According to r2SCAN, Rb₂ThSi₃O₉ (P6₃/m, no. 176) has a ΔE_f of -3.12 eV atom⁻¹.

According to BEEF-vdW, KLaSn2O6 (Imm2) has a min. optical phonon freq. at Γ (imag. as negative) of -94.16 cm^-1.

According to r2SCAN+rVV10, CsNa₂Au₃Sb₂ (R3̄m, no. 166) has a calculated E_g (direct) of 0.39 eV and a calculated band gap including spin-orbit coupling of 0.06 eV.

At the r2SCAN level, Ta₃V₃Sb₂ (R32, no. 155) shows a main component V_zz of the EFG tensor at Ta of -4.47 ×10²¹ V/m², a quadrupole asymmetry parameter for tantalum of 0.46, an abs(C_Q) for Ta of 342 MHz, a highest Ta NQR frequency of 71.8 MHz, a main component V_zz of the EFG tensor at V of -3.71 ×10²¹ V/m² and a quadrupole asymmetry parameter for vanadium of 0.07.

At the rMS-RPBEl level, Hf₆PtAl₂ (P6̄2m, no. 189) ((112̄0) biaxial strain, ε = -3%) shows an electronic density of states near the Fermi level (within about 0.2 eV) of 0.811 states/eV per atom, a ΔE vs. the undeformed cell of 26.35 meV/atom and a half-trace of the in-plane stress tensor (compression negative) of -7.169 GPa.

According to r2SCAN+rVV10 with HSE06 band edges, an InSe/SnS₂ van der Waals heterostructure has a conduction band discontinuity ΔE_c (positive if higher in InSe) of 0.838 eV.

According to r2SCAN, Pd₄AgAu₄ (I4/mmm, no. 139) has a real dielectric function ε_1(633 nm) of -7.9 and an imaginary part of the dielectric constant at a wavelength of 633 nm of 17.

According to HSE06, BaSrTe₂ (P4/mmm, no. 123) has a calculated E_g (direct) of 2.35 eV, a calculated band gap including spin-orbit coupling of 2.05 eV and a calculated smallest direct gap including spin–orbit coupling (SOC) of 2.05 eV.

At the r2SCAN+rVV10 level, a-Al₀.₆₈Ti₀.₁₉Ba₀.₁₃O₁.₅₃ (remark: a learned potential made the glass) shows a density ρ of 3.666 g/cm³, a Young modulus of 107.670 GPa, an average number of nearest neighbors per cation of 5.082, an average bond length of 2.040 Å and an energy of formation from the elements of -3.268 eV atom⁻¹.

According to r2SCAN+rVV10, C₁₅H₁₀BrClO (P1̄, no. 2) has an average Bader charge of C of 0.05 e, an average Bader charge of H of 0.08 e, an average Bader charge of O of -1.19 e, an average Bader charge of Br of -0.09 e and an average Bader charge of Cl of -0.24 e.

According to r2SCAN+rVV10, a-In₀.₇Sn₀.₂₅Ge₀.₀₅O₁.₆₅ (remark: a learned potential made the glass) has a clamped-ion relative permittivity of 4.32 and a static dielectric constant κ of 15.5.

At the r2SCAN level, CuFe₂Rh₃S₈ (R3m, no. 160) shows a ΔE_f of -0.58 eV atom⁻¹.

At the r2SCAN and HSE06 level, BaRuSbO₆ (P312, no. 149) (remark: signs depend on the cell's orientation) shows a piezoelectric coefficient d14 of -3.8 pC/N and a piezoelectric coefficient d22 of -4.3 pC/N.

According to r2SCAN+U, ZrTaVO6 (P42nm) has a modulus of elasticity in shear of 90.6 GPa, a Young modulus of 239 GPa, a Poisson's ratio of 0.32, a density ρ of 6.61 g/cm³, a hydrostatic bulk modulus of 221 GPa and a universal elastic anisotropy (A_U) of 1.6.

According to r2SCAN+rVV10, bixbyite Gd₂O₃(110) covered by tetragonal K₂HgO₂(101) has an interfacial work of separation of 0.88 J/m2, a shortest interatomic distance across the interface of 2.31 Å and a dipole-induced potential shift at the interface of -2.19 eV.

According to r2SCAN, CdHg5Te6 (P3m1) (-1.6% uniaxial strain along [0001]) has a min. optical phonon freq. at Γ (imag. as negative) of 14.40 cm^-1.

According to r2SCAN, ZrAuZn (Immm, no. 71) has a plasma frequency ω_p of 4.99 eV, an rms Fermi velocity ⟨v_F²⟩^(1/2) of 6.01 ×10⁵ m/s, an interconnect figure of merit ρλ of 12.2 ×10⁻¹⁶ Ω m², a ħω_p,min of 3.13 eV, a ħω_p (max) of 7.41 eV and a ρλ along the most favorable axis of 5.75 ×10⁻¹⁶ Ω m².

At the r2SCAN level, Ba₇Sn(BO₃)₆ (R3̄, no. 148) (300 K) shows a wavenumber below which modes carry 50% of the heat in a polycrystal with 100 nm grains of 41 cm^-1 and a wavenumber below which modes carry 90% of the heat in a polycrystal with 100 nm grains of 136 cm^-1.

At the r2SCAN+U level, BaNiO₂ (P4/nmm, no. 129) shows a calculated band gap of 2.01 eV.

At the r2SCAN+rVV10 level, SrCaRhZn (R3m, no. 160) shows a real dielectric function ε_1(633 nm) of -3.3 and an imaginary part of the dielectric constant at a wavelength of 633 nm of 10.

At the HSE06+SOC level, Ba₂LaZn₂TaO₈ (P4/mmm, no. 123) shows a thermoelectric power of the undoped crystal parallel to the a axis at 600 K of -308 μV/K and a thermoelectric power of the undoped crystal parallel to the a axis at 900 K of -197 μV/K.

According to HSE06+SOC, BaCaSi (Pnma, no. 62) has a Seebeck coefficient α at 600 K without doping of -329 μV/K and a Seebeck coefficient α at 900 K without doping of -242 μV/K.

According to HSE12s, Sr₂ZrTaO₆ (Fm3̄m, no. 225) ([110] axis strained by -1.5%, remaining dimensions unchanged) has a calculated band gap of 0.00 eV.

At the HSE06 level, B2 MgAg (Pm3̄m, no. 221) shows a c33 of 81.6 GPa, a c44 of 50.8 GPa and a c66 of 50.8 GPa. Experiment gives it a C44 of 47.5 GPa (at 300 K, by ultrasonic pulse-echo, on a single crystal).

According to r2SCAN shifted to the HSE06 gap, In₂CrNpO₈ (Cmmm, no. 65) has a calculated absorption onset energy minus bandgap of 0.57 eV, a direct absorption edge (α = 10 μm⁻¹) of 3.58 eV, a direct-transition absorption coefficient α(589 nm) of 0.00 per μm and a η_max of an ideal 0.5 μm thick solar cell (direct transitions only) of 4.2 %.

According to r2SCAN, silver hexafluorogermanate (Ag₂GeF₆) (P2₁/c, no. 14) has a main component V_zz of the EFG tensor at Ag of -2.68 ×10²¹ V/m², a quadrupole asymmetry parameter for silver of 0.74, a main component V_zz of the EFG tensor at Ge of -0.41 ×10²¹ V/m², a quadrupole asymmetry parameter for germanium of 0.85, an abs(C_Q) for Ge of 1.94 MHz and a highest Ge NQR frequency of 0.304 MHz.

At the r2SCAN level, a neutral La vacancy in La5Ni2Al3 (Cmcm) (site 8g at 0.22 0.76 0.25, La-rich) shows an E_form of 1.61 eV.

According to r2SCAN, In8Se (I4/mmm) has a number of 5s electrons per indium atom in filled states of 1.4, a normalized first moment of the occupied In 5s projected density of states about E_F of -4.40 eV, a number of 5p electrons per indium atom in filled states of 1.6, a normalized first moment of the occupied In 5p projected density of states about E_F of -3.59 eV, a number of 4p electrons per selenium atom in filled states of 4.4 and a normalized first moment of the occupied Se 4p projected density of states about E_F of -3.07 eV.

At the r2SCAN+rVV10 level, Eu-151 Mossbauer data on Rb₂EuCl₅ (Pnma, no. 62) shows a Eu isomer shift relative to EuF₃ of -0.8 mm/s.

At the r2SCAN level, TaVO5 (P4/n) shows an energy above the convex hull of 26 meV/atom, a cohesive energy per atom of 6.64 eV atom⁻¹, a density ρ of 5.70 g/cm³ and an energy of formation including the spin-orbit interaction of -2.805 eV atom⁻¹.

According to HSE06, Li on Zn's site in ZnWO3F2 (Cmcm) (remark: further charges may be stable) has an ε(0/-) − E_v of 1.02 eV and an E_c − ε(0/-) of 4.02 eV.

At the r2SCAN level, Mg₁₅In₄Al (P4/mmm, no. 123) shows a calculated band gap of 0.00 eV.